DFT results

Mn3Cu2Te4 (P-42m) / r²SCAN+rVV10 / volume 25.8 A^3/atom
scheelite-type ReNaO4 / r2SCAN / volumetric mass density 5.49 g/cm^3 / ΔE vs. competing phases -191 meV/atom / atomisation energy per atom 5.31 eV per atom; vs observed: density = 5.24 g/cm³
ordered In0.5Sc0.5N (P3m1) / MS2 (remark: doubtful) / hole eff. mass (directional harmonic avg.) 0.516 m_0
K4MgTe3O12 (R-3m) / r2SCAN / volumetric mass density 4.35 g/cm^3 / ΔE vs. competing phases 19 meV/atom / atomisation energy per atom 3.90 eV per atom
Na2(N3)Cl (R-3m) / r2SCAN / volumetric mass density 1.98 g/cm^3 / ΔE vs. competing phases 11 meV/atom / atomisation energy per atom 3.74 eV per atom
TaRbCl6 (F-43m), temperature: 600, doping: 21 / a relaxation time of 10 fs in r²SCAN with spin-orbit coupling / peak thermoelectric power factor (PF) for electrons at 600 K with a constant relaxation time of 10 fs 24.4 μW/(cm K²) / peak thermoelectric power factor (PF) for holes at 600 K with a constant relaxation time of 10 fs 39.2 μW/(cm K²)
CuI (P-3m1) / r²SCAN+rVV10 / effective hole mass mh* along the direction of largest mass 2.99 m_0 / energy separation between the highest and second-highest valence bands at the VBM k-point 0.00 eV / smallest splitting between the lowest and next conduction bands near the conduction band minimum 1.33 eV / closest approach in energy of the top valence band to the next lower band around the VBM 0.00 eV / max(⟨me*⟩, ⟨mh*⟩) 2.24 m_0; vs observed: CuI (γ, F-43m): hole mass = 1.4 m_e
BeNaAs (P4/nmm) / HSE06, on the structure from HSEsol, of the electrons alone, at long wavelengths / n (HSE06) 2.700 / Δn (HSE06) 0.312
MgBe5P4 (R3m) / r2SCAN / formation energy -0.41 eV per atom
Pt3SSe5, neutral platinum vacancy (next to 2 S and 4 Se) in a sheet, 27-atom cell / LDA / geometric thickness (center to center of the outermost atoms) 2.733 Å / average outward displacement of the defect's nearest neighbors -0.310 Å / largest displacement of a host atom 2.141 Å
CuCsF4 (I4/mcm) / r²SCAN+rVV10 / formation energy -2.23 eV per atom
Mn3Se4 (Fd-3m) / r2SCAN / volume 22.4 A^3/atom
hexagonal La2O2S (P-3m1) / PBEsol / volume 19.2 A^3/atom; vs observed: volume = 19.70 Å³/atom (diffraction)
L12 AlCu3 (Pm-3m) / PBE (remark: doubtful: it includes the strain energy of another functional's geometry) / ΔH_mix from the Fm-3m end members Cu and Al -176.2 meV/atom
BiAg2I5 (I4/m) / r²SCAN+rVV10 / volumetric mass density 5.98 g/cm^3 / ΔE vs. competing phases 53 meV/atom / atomisation energy per atom 2.36 eV per atom
VSiO3 (R3c) / r²SCAN+U / volumetric mass density 4.72 g/cm^3
PbNa2Cl6 (P312) / the Bethe-Salpeter equation (on r²SCAN's bands) / Eb^BSE (lowest singlet exciton) 1.445 eV / energy of the first bright exciton relative to the lowest singlet exciton 411 meV / total oscillator strength density of the lowest-lying bright exciton 0.10 per nm³ / exciton singlet–triplet splitting 232.4 meV
FeNi (C2/m), (001) surface, 8.5 Å film / PBEsol / workfunction 4.25 eV
Ga2Li (P63/mmc) / PBEsol / ωln 9.3 meV / clean-limit London penetration depth 37 nm / superconducting coherence length in the clean limit 237 nm / superconducting gap variation over the Fermi surface 42 % / electron–phonon coupling constant times mean square phonon energy 177 meV²
Mn2KAsS (I4mm) / r2SCAN / formation energy -0.94 eV per atom
CsAg3TiS4 (P-43m) / HSE06 / calculated Eg 2.41 eV
ordered Cd0.5Hg0.5Te (R3m) / PBEsol (remark: doubtful) / linear CTE α_avg (300 K) 5.579 10⁻⁶/K
Zr3Lu7Sb7 (P4/nmm) / r²SCAN+rVV10 / spin polarization of the current (negative for minority spin) 0.0 % / root mean square Fermi velocity 3.51 10⁵ m/s / ωp,min over all directions 0.52 eV / ρ × λ 33.9 10⁻¹⁶ Ω m² / resistivity times electron mean free path along the axis where the product is smallest 23.1 10⁻¹⁶ Ω m² / highest ρλ among the transport axes 540.6 10⁻¹⁶ Ω m²
Au3CsS2 (P-3m1) / PBEsol / minimum optical phonon frequency ω_min at the Γ point (imaginary modes negative) 41.26 1/cm
CsUO3I (Cmcm), temperature: 300 / r2SCAN / Γ_4ph/Γ_total of heat-carrying phonons at room temperature (r2SCAN, BTE) 18 %
Ti2Ca3ON4 (Immm), no spin / r²SCAN+rVV10 / volume 13.6 A^3/atom
TaNF (P63/mmc) / r2SCAN / volumetric mass density 9.85 g/cm^3 / ΔE vs. competing phases 114 meV/atom / atomisation energy per atom 6.61 eV per atom / Fermi-level density of states 0.33 per eV per atom
ScPt2Te4I (P3m1) / r²SCAN+rVV10 / net spin moment 0.00 Bohr magnetons per atom
NbCd2LuO6 (R3) / r²SCANh / formation energy -2.50 eV per atom
WNbCN (P3m1) / r2SCAN / ab-plane electron-phonon resistivity at room temperature 28.00 μΩ·cm / e-ph resistivity at room temperature (I ∥ c) 33.12 μΩ·cm / λep 0.356 / electron mean free path λ (300 K) 7.998 nm
SiO2 (R-3m) / r²SCAN+rVV10 / volume 14.4 A^3/atom; vs observed: SiO2 (P3221): volume = 12.55 Å³/atom (diffraction)
Zn2HgSSe2 (I-4m2) / PBEsol / elastic Debye temperature θD 227.3 K